First-principles data

With r²SCAN+D4, we obtain for TiNF (Pmmn, orthorhombic) a volumetric mass density of 3.90 g/cm³.
Calculations on the zirconium vanadium antimonide ZrVSb (P-3m1, trigonal) with r²SCAN yield a volumetric mass density of 7.50 g/cm³, an energy relative to competing phases of 152 meV/atom, a cohesive energy of 4.73 eV/atom and an electronic DOS g(EF) of 0.48 per eV per atom.
Calculations on 2H-SiC (P63mc) with r²SCAN (remark: without LO-TO splitting) yield an ω_max(Γ) of 846 1/cm. In the lab, SiC (3-layer polytype, F-43m) shows a highest zone-centre phonon of 795 cm⁻¹ (Raman).
With GGA-PBEsol, we obtain for NaLi3 (Fm-3m) a N(E) within ~0.4 eV of EF of 0.482 states/eV per atom, a modulus of rigidity (Hill average) of 3.75 GPa, an E_Hill of 10.15 GPa, a highest Γ-point phonon frequency of the simulation cell of 272.0 1/cm, a mixing enthalpy (reference states: Li and Na, both in space group Im-3m) of 44.10 meV/atom and a Hill-averaged Poisson ratio of 0.354.
Calculations on zircon-type ScPO4 with GGA-PBEsol yield a formation energy per atom of -3.0 eV/atom.
With PBEsol+DMFT at 600 K with U = 4 eV and a fixed double counting, we obtain for NiPd intermetallic (P4/nmm, tetragonal) (u: 4.0, double counting: fixed, kelvin: 600) a magnetic-ion PDOS normalized to the total DOS at the poorer DMFT gap edge (0 when the gap is absent or determined by a wide band) of 0.0 %.
Calculations on the actinium copper niobium oxide AcCuNb2O7 (P2/m, monoclinic) with r²SCAN yield a V/N of 15 Å^3/atom.
With a Pourbaix diagram (r²SCAN, with tabulated energies of ions and oxides), we obtain for Rb3FeO5 (I4/mcm) (pH: 14) a Pourbaix decomposition energy at pH 14 and 1.23 V of 0.34 eV/atom, a fraction of non-O, non-H atoms dissolved or released as gas at pH 14 and 1.23 V of 75 % and a volume ratio of oxygen-containing solid products to the parent phase at pH 14 and 1.23 V of 0.1.
With r²SCAN, we obtain for Ba2Hg2InSn intermetallic (P-6m2, hexagonal) a V/N of 34 Å^3/atom.
Calculations on the indium fluoride InF3 (R-3c, rhombohedral) with r²SCAN+rVV10 yield a volumetric mass density of 5.11 g/cm³ and a cohesive energy of 4.16 eV/atom. Experiment gives it a density of 4.39 g/cm³ (hexagonal, 298 K) and a cohesive energy of 4.31 eV per atom (heats of formation).
Calculations on ordered Rb0.25K0.75Br (Pm-3m, cubic) with GGA-PBEsol yield a bulk modulus B of 15 GPa.
Calculations on rock-salt CaS (P = 4 GPa) with GW (G₀W₀@LDA) yield a theoretical band gap of 3.9 eV. As measured, CaS (Fm-3m) at ambient pressure has a band gap of 4.4 eV.